r²SCAN run on Ta2Rh3Ir3 (space group Pmmm) finished: bulk modulus = 318 GPa
MACE-MPA-0 (machine-learned potential) run on tetragonal C2NVZr2 (space group I4/mmm, tetragonal) finished: bulk modulus = 242 GPa
r²SCAN run on monoclinic Co2Pt4Rh3 (space group C2/m, monoclinic) finished: bulk modulus = 236 GPa
r²SCAN run on xenotime thulium phosphate finished: bulk modulus = 164 GPa; vs observed: bulk modulus 135 GPa (zircon, high-pressure powder XRD)
GGA-PBEsol run on trigonal K3RbS4Tl4 (space group P3m1, trigonal) finished: bulk modulus = 18 GPa
r²SCAN run on MnVO4 (space group Cmcm) finished: bulk modulus = 106 GPa
r²SCAN run on Dy4NiHg (space group F-43m) finished: bulk modulus = 64 GPa
r²SCAN run on Sc4TiNi5 (space group P4/mmm) finished: bulk modulus = 125 GPa
r²SCAN run on trigonal InNTiZr (space group P-3m1, trigonal) finished: bulk modulus = 143 GPa
GGA-PBEsol run on hexagonal B3Co3Ni4 (space group P6_3mc, hexagonal) finished: bulk modulus = 259 GPa
r²SCAN run on SrRh2GaSi (space group P4/nmm) finished: bulk modulus = 124 GPa
r²SCAN run on rhombohedral Al9Bi2CaSb7Te (space group R3m, rhombohedral) finished: bulk modulus = 51 GPa
optB86b-vdW run on MgZrCoIn (space group F-43m), on the lattice of MgZrIrIn finished: bulk modulus = 85 GPa
r²SCAN run on La2Cu3AlGe4 (space group P-4m2) finished: bulk modulus = 96 GPa
r²SCAN run on CaCu (space group P21/m) finished: bulk modulus = 40 GPa
r²SCAN run on hexagonal Nb3S6W (space group P6_322, hexagonal) finished: bulk modulus = 118 GPa
GGA-PBEsol run on Hf3Ti2In (space group Cmmm) finished: bulk modulus = 111 GPa
r²SCAN+rVV10 run on monoclinic GeS2Sr2Te2 (space group P2_1/m, monoclinic) finished: bulk modulus = 36 GPa
r²SCAN run on orthorhombic FLa5N4 (space group Immm, orthorhombic) finished: bulk modulus = 116 GPa
r²SCAN run on Ba2Ni2Cu (space group Cmce) finished: bulk modulus = 38 GPa
r²SCAN run on tetragonal B4EuIr4 (space group P4_2/n, tetragonal) finished: bulk modulus = 237 GPa
r²SCAN+U run on orthorhombic Fe3In4MnO12 (space group Pmmn, orthorhombic) finished: bulk modulus = 186 GPa
r²SCAN run on NaCl-type tin arsenide finished: bulk modulus = 72 GPa
GGA-PBEsol run on orthorhombic CoGeNiSi (space group Pmc2_1, orthorhombic) finished: bulk modulus = 182 GPa